Calculated properties

Compound  Space group  System  Theory  Remark  Calculated bandgap energy [eV]  experiment
Br6 Cr1 Li1 Rb2  P-3m1, #164  -  HSE06  -  3.01  -
F6 Tl2 V1  C2/m, #12  -  HSE06  -  3.05  -
Ba1 Cu1 Pr1 Te3  Cmcm, #63  -  HSE06  4f levels left out  1.13  -
Cd2 Mg1 Se3  P3m1, #156  -  MN12-SX  -  1.87  -
tritin tetroxide  P21/c, #14  -  HSE06  -  2.76  Sn3O4 (P21/c): band gap = 2.61 eV (nanostructure, diffuse reflectance)
Ba3 In2 O11 Zn5  F-43m, #216  -  HSE06  -  3.40  -
zinc blende beryllium telluride  -  under +1.12% shear between [110] and [001]  LDA  -  1.88  unstrained BeTe (zincblende, F-43m): band gap = 2.7 eV
TaP  I41md  +1.5% biaxial strain in the (100) plane  SCAN  -  0.00  unstrained TaP (I41md): band gap = 0 eV (metallic, no gap)
C10H20Cl2N2O2Si2  P21/c, #14  -  r²SCAN+rVV10  -  4.89  -
Ca3 Co1 N3  P63/m, #176  -  HSE06  -  2.05  -
body-centered tetragonal niobium dioxide  I41/a, #88  -  B1WC  -  1.55  band gap = 0.88 eV
Ca2 Lu1 O6 Sb1  C2/m, #12  -  HSE06  -  5.48  -
SnClF  Pnma  -  HSE06  -  4.22  -
O8 Pb3 Sr2  C2/m, #12  -  HSE06  -  2.45  -
O1 Ti6  P-31m, #162  uniaxially strained by +2% along [0001], zero transverse strain  r2SCAN  -  0.00  -
Co2GaGe  Fm-3m  -  HSE06  -  0.00  -
(1 1 0)-oriented cubic boron arsenide surface  -  thickness t = 11.8 Å  r2SCAN  -  0.43  BAs (cubic, F-43m): band gap = 2.1 eV (single crystal, (110) face, approximate, interior of cleaved surface, p-type, possible tip-induced band bending, scanning tunnelling spectroscopy)
(0 1 0)-oriented As1 Rh1 Te1 surface  P21/c, #14  thickness t = 12.3 Å  HSE06  -  0.36  -
C12H30Cl2N2NiO6  P-1  -  HSE06  -  5.23  -
Bi1 In2 Na1  I4/mmm, #139  -  r²SCAN+rVV10  -  0.00  -
LaC3O6H3  R3m, #160  -  DD-RSH-CAM  -  8.67  -
Al1 C1 N2 Ti4  P63/mmc, #194  -  r2SCAN  -  0.00  -
tin(II) bromide  Pnma, #62  -  HSE12s  -  3.11  band gap = 3.4 eV
Ga1 Mg2 O6 V1  R3, #146  -  HSE06  -  3.64  -